Calculations on RhCuAl<sub>2</sub> (P4/mmm) with PET-OMAD-S (machine-learned potential) yield a lowest ω<sub>opt</sub>(Γ) (< 0 if imaginary) of 133.3 1/cm, a direction-averaged CLTE at 300 K of 14.52 ppm/K, a Grüneisen γ(300 K) of 2.306, a C<sub>p</sub> at 300 K of 93.32 J/(mol K) and a S_298.15 of 114.16 J/(mol K). As measured, InAs (F-43m) has a Grüneisen parameter of 0.57 (high-temperature value, thermal expansion) and a heat capacity of 48 J/(mol K) (298 K). As measured, InAs (zincblende, F-43m) has a linear thermal expansion coefficient of 4.5 10⁻⁶/K (300 K). Calculations on 2H-InAs with PET-OMAD-S (machine-learned potential) yield a lowest ω<sub>opt</sub>(Γ) (< 0 if imaginary) of 41.06 1/cm, a direction-averaged CLTE at 300 K of 6.930 ppm/K, a linear thermal expansion coefficient perpendicular to the c axis at 300 K of 8.224 ppm/K, a linear expansion coefficient α<sub>∥c</sub> at 300 K of 4.341 ppm/K, a Grüneisen γ(300 K) of 0.773 and a C<sub>p</sub> at 300 K of 47.86 J/(mol K). Calculations on BNO<sub>4</sub> (I-4) with GGA-PBEsol yield a lowest ω<sub>opt</sub>(Γ) (< 0 if imaginary) of 303.3 1/cm, a direction-averaged CLTE at 300 K of 5.764 ppm/K, a Grüneisen γ(300 K) of 0.779, a C<sub>p</sub> at 300 K of 75.96 J/(mol K) and a S_298.15 of 50.256 J/(mol K). Calculations on Ga2AlN3 (I-4m2) with PET-OMAD-S (machine-learned potential) yield a lowest ω<sub>opt</sub>(Γ) (< 0 if imaginary) of 166.3 1/cm, a direction-averaged CLTE at 300 K of 3.853 ppm/K, a Grüneisen γ(300 K) of 0.836, a C<sub>p</sub> at 300 K of 102.84 J/(mol K) and a S_298.15 of 88.32 J/(mol K). With PET-OMAD-S (machine-learned potential), we obtain for Ni4GeSi3 (R3) a lowest ω<sub>opt</sub>(Γ) (< 0 if imaginary) of 108.6 1/cm, a direction-averaged CLTE at 300 K of 14.83 ppm/K, a Grüneisen γ(300 K) of 2.289, a C<sub>p</sub> at 300 K of 187.68 J/(mol K) and a S_298.15 of 231.52 J/(mol K). Calculations on Be<sub>5</sub>Co (F-43m) with PET-OMAD-S (machine-learned potential) yield a lowest ω<sub>opt</sub>(Γ) (< 0 if imaginary) of 285.3 1/cm, a direction-averaged CLTE at 300 K of 11.46 ppm/K, a Grüneisen γ(300 K) of 1.411, a C<sub>p</sub> at 300 K of 102.78 J/(mol K) and a S_298.15 of 77.34 J/(mol K). Calculations on half-Heusler ScPtSb with GGA-PBEsol yield a lowest ω<sub>opt</sub>(Γ) (< 0 if imaginary) of 158.0 1/cm, a direction-averaged CLTE at 300 K of 8.604 ppm/K, a Grüneisen γ(300 K) of 1.739, a C<sub>p</sub> at 300 K of 71.70 J/(mol K) and a S_298.15 of 103.23 J/(mol K). Experimentally, MgGeO3 (R-3) has a linear thermal expansion coefficient of 7.77 10⁻⁶/K (333 K, X-ray powder diffraction) and a linear thermal expansion coefficient of 6.84 10⁻⁶/K (in the basal plane, 315 K, X-ray powder diffraction). Calculations on ilmenite-type MgGeO<sub>3</sub> with PET-OMAD-S (machine-learned potential) yield a lowest ω<sub>opt</sub>(Γ) (< 0 if imaginary) of 194.3 1/cm, a direction-averaged CLTE at 300 K of 7.323 ppm/K, a linear thermal expansion coefficient perpendicular to the c axis at 300 K of 7.522 ppm/K, a linear expansion coefficient α<sub>∥c</sub> at 300 K of 6.926 ppm/K, a Grüneisen γ(300 K) of 1.231 and a C<sub>p</sub> at 300 K of 90.75 J/(mol K). Measurements on Ga2S3 (Cc) find a standard entropy of 34 cal/(mol K) (298 K). Measurements on Ga2S3 (monoclinic ordered metal-deficient zinc blende, Cc) find a heat capacity of 112.6 J/(mol K) (powder, 298 K, Tian-Calvet and relaxation calorimetry). Calculations on Ga<sub>2</sub>S<sub>3</sub> (R-3c) with GGA-PBEsol yield a lowest ω<sub>opt</sub>(Γ) (< 0 if imaginary) of 72.43 1/cm, a direction-averaged CLTE at 300 K of 11.07 ppm/K, a Grüneisen γ(300 K) of 1.496, a C<sub>p</sub> at 300 K of 115.00 J/(mol K) and a S_298.15 of 144.25 J/(mol K). With GGA-PBEsol, we obtain for ScGaPAs (R3m) a lowest ω<sub>opt</sub>(Γ) (< 0 if imaginary) of 45.04 1/cm, a direction-averaged CLTE at 300 K of 1.385 ppm/K, a Grüneisen γ(300 K) of 0.172, a C<sub>p</sub> at 300 K of 91.36 J/(mol K) and a S_298.15 of 128.60 J/(mol K). Experimentally, CuInTe2 (I-42d) has a linear thermal expansion coefficient of 7.1 10⁻⁶/K and a standard entropy of 180.8 J/(mol K) (298 K, integrated from measured Cp, low-temperature calorimetry). With PET-OMAD-S (machine-learned potential), we obtain for chalcopyrite CuInTe<sub>2</sub> a lowest ω<sub>opt</sub>(Γ) (< 0 if imaginary) of 46.39 1/cm, a direction-averaged CLTE at 300 K of 7.560 ppm/K, a Grüneisen γ(300 K) of 0.815, a C<sub>p</sub> at 300 K of 97.24 J/(mol K) and a S_298.15 of 175.88 J/(mol K). Experimentally, Ta2C (P-3m1) has a linear thermal expansion coefficient of 7.8 10⁻⁶/K and a heat capacity of 60.95 J/(mol K) (298.15 K). Calculations on α-Ta<sub>2</sub>C (P-3m1) with PET-OMAD-S (machine-learned potential) yield a lowest ω<sub>opt</sub>(Γ) (< 0 if imaginary) of 117.7 1/cm, a direction-averaged CLTE at 300 K of 5.275 ppm/K, a linear thermal expansion coefficient perpendicular to the c axis at 300 K of 5.708 ppm/K, a linear expansion coefficient α<sub>∥c</sub> at 300 K of 4.411 ppm/K, a Grüneisen γ(300 K) of 1.524 and a C<sub>p</sub> at 300 K of 59.61 J/(mol K).